Calculated properties

r2SCAN run on V6RuPd (Pm-3) finished: lattice constant a = 4.761 Å, mass per unit volume = 7.898 g/cm3, mean nearest-neighbour distance = 2.430 Å
r2SCAN+rVV10 run on Ag2BaSnSe4(010) on top of KHoS2(0001) finished: work of interfacial separation = 0.250 J m-2, shortest interfacial contact distance = 3.32 Å, interface dipole potential step ΔV = 2.13 eV
r2SCAN run on Co8Ir (I4/mmm) finished: F_vib(50 K) = 36 meV atom⁻¹, F_vib(100 K) = 34 meV atom⁻¹, F_vib(200 K) = 19 meV atom⁻¹, F_vib(298 K) = -6 meV atom⁻¹, F_vib(600 K) = -124 meV atom⁻¹, F_vib(1000 K) = -341 meV atom⁻¹
r2SCAN+U run on Sr3Fe2O5 (Cmmm) finished: magnetic moment per atom = 0.00 μ_B/atom
r2SCAN+rVV10 run on P6/mmm SrPd5(10-10) on Cmcm KCuO2(010) (remark: this method failed a lab check: work of separation) finished: work of interfacial separation = 0.90 J m-2
r2SCAN+U run on Ba3NiTa2O9 (P-3m1, no. 164) finished: mean atomic volume = 13.6 Å³/atom; vs observed: volume 13.53 Å³/atom (diffraction)
HSE06+D3(BJ) run on S (P-1), at 1 GPa finished: calculated E_gap = 3.07 eV; vs observed: S (native sulfur, Fddd) at ambient pressure: band gap 2.6 eV (approximate)
r2SCAN with HSE06 band edges run on Mg5CdO6 (C2/m), interstitial Cd, in the growth that favours it most finished: formation energy in the +2 charge state with the Fermi level at the valence band maximum = 3.03 eV, formation energy in the 0 charge state with the Fermi level at the valence band maximum = 10.80 eV, formation energy in the -1 charge state with the Fermi level at the valence band maximum = 15.80 eV
r2SCAN+rVV10 run on Y4InS2 (Cmcm), (001) surface, ending in half a plane of YIn over Y finished: electron work function = 3.47 eV
WC run on (001) Al2MoO6 surface (P42/mnm, no. 136), film 4.3 angstroms in thickness (remark: doubtful: it includes the strain energy of another functional's geometry) finished: surface energy σ = 2.07 J m-2
PBEsol run on Ba2HgAsSb (P21/m), (100) surface, 15.3 Å film finished: surface electron affinity (EA) = 2.84 eV
HSE06 run on LaCeSe2S (Cmcm, no. 63) finished: calculated E_gap = 1.39 eV